GLLB-SC gives MgHg2S2Se [P3m1] an orientationally averaged effective hole mass (harmonic average) of 0.206 m₀. Boltzmann equation in PET-OMat, on a structure that the potential relaxed and DFT didn't predicts that CeThRh2Sb2 [P-4m2] (temperature: 300) has a ratio of coherences' conductivity κC to total lattice thermal conductivity at 300 K (Boltzmann equation, machine-learned force field) of 6 %, a four-phonon scattering fraction for heat-carrying phonons at 300 K (BTE, MLIP) of 16 % and a phonon mean free path at 50% cumulative lattice thermal conductivity at 300 K (BTE, machine-learning potential) of 10.5 nm. r²SCAN, for the best-conducting or the mean polarisation gives BaPtP [P63/mmc] (wavelength: 633, thickness: 10) a lowest plasmon energy ħω_p (highest-conductivity or averaged polarization) of 2.96 eV. GGA-PBEsol predicts that AuCdSn2 [P-3m1] has a second-order elastic constant C33 of 106.8 GPa and a second-order elastic constant C44 of 17.77 GPa. r²SCAN+rVV10 gives beta-MgMoO4 [C2/m] a ρ of 3.86 g/cm3, a decomposition energy (negative if stable) of 18 meV per atom and an E_coh of 5.71 eV/atom. r²SCAN predicts that ErCdGa [P-62m] has a heat of formation of -0.59 eV/atom. DFT-LDA gives the (100) surface of PtNi2 [I4/mmm] (5.3 Å film) a γ_surf of 2.55 J m⁻². r²SCAN+rVV10 predicts that CaSiN2 [Pca21] has a ρ of 3.32 g/cm3, a decomposition energy (negative if stable) of 5 meV per atom and an E_coh of 5.65 eV/atom. r²SCAN+rVV10 predicts that spinel MgAl2Se4 (remark: without LO-TO splitting) has an ω_max(Γ) of 374 cm-1. GGA-PBEsol predicts that Cu2InGaO4 [R-3m] (remark: doubtful) has a static dielectric constant of 10.1. HSE predicts that In3PO4 [P63] has a calculated Eg (direct) of 1.87 eV. r²SCAN+U gives MnFeO3(OH) [Pmn21] a largest atom-resolved magnetic moment of 3.93 Bohr magnetons, a magnetisation μ0M of 0.00 T and an E(lowest non-FM order) − E(FM) of -60 meV per magnetic atom. r²SCAN gives CsSbF6 (cesium hexafluoroantimonate) [R-3] a calculated Eg (direct) of 6.50 eV. GGA-PBE predicts that YTi2Si2 [I4/mmm] has a heat of formation of -0.70 eV/atom. r²SCAN gives ZnGa2ZrN4 [R3m] a clamped-ion dielectric permittivity ε(∞) of 6.82. G0W0@r²SCAN gives LiBe3AlS5 [P21] a lowest direct Eg^QP (G0W0 from r2SCAN) of 5.89 eV and a smallest vertical gap minus band gap by single-shot GW on r2SCAN orbitals of 0.16 eV. r²SCAN predicts that LiBaMn3N3 [P4/nmm] has an average volume per atom of 12.9 Å3/atom. r²SCAN+D4 predicts that beta-germanium tetrabromide has an average volume per atom of 34.9 Å3/atom. When GeBr4 (P21/c) is measured, the volume is 34.68 Å³/atom (93 K, diffraction). r²SCAN gives monoclinic Cu2SiS3 (no spin) a bulk modulus of 89 GPa. r²SCAN gives Cu2MgSiS4 [Pmn21] an average volume per atom of 18.6 Å3/atom. Experimentally, Cu2MgSiS4 (Pmn21) has a volume of 18.83 Å³/atom (293 K, diffraction). r²SCAN predicts that PuW2O7 [Cmc21] (remark: the magnetic order is undecided) has a largest atom-resolved magnetic moment of 4.48 Bohr magnetons, a magnetisation μ0M of 0.00 T, a magnitude of the spin polarisation of the Fermi-level density of states of 0.0 % and an E(lowest non-FM order) − E(FM) of -3 meV per magnetic atom. r²SCAN predicts that Li4Mn3O7 [P1] has a ρ of 4.22 g/cm3, a decomposition energy (negative if stable) of 31 meV per atom and an E_coh of 4.75 eV/atom. r²SCAN+rVV10 predicts that MgMn4Se5 [I-4] has an energy lowering from the most stable collinear to a non-collinear spin structure of 6.6 meV per magnetic atom, a stabilisation energy of non-collinear magnetic order at fixed crystal structure of 6.2 meV per magnetic atom, a noncoplanar energy gain ΔE vs. the lowest collinear or coplanar spin arrangement of 0.0 meV per magnetic atom, an energy gain of the lowest magnetic state found (collinear or noncollinear) over the trial's own order of 6.6 meV per magnetic atom, a ∠(Si, Sj) for the closest spins that are neither parallel nor antiparallel of 131 deg and a net magnetic moment per magnetic atom with unconstrained spin directions of 0.00 Bohr magnetons. r²SCAN gives Cu [Fm-3m] a second-order elastic constant C44 of 91.49 GPa, a Drude plasma energy ħω_p averaged over directions of 9.251 eV, a (ρλ)_avg over directions of 6.583 10⁻¹⁶ Ω m², a Poisson's ratio (Voigt–Reuss–Hill average) of 0.342, a longitudinal sound speed in the polycrystalline material of 5.096 km s⁻¹ and a polycrystalline shear wave velocity of 2.498 km s⁻¹. Experimentally, it has a C44 of 75 GPa (cubic, single crystal, 298 K), a plasma energy of 9.3 eV (optical constants), a Poisson's ratio of 0.35 (298 K), a longitudinal speed of sound of 5.01 km/s (approximate) and a transverse speed of sound of 2320 m/s (A1 (fcc)).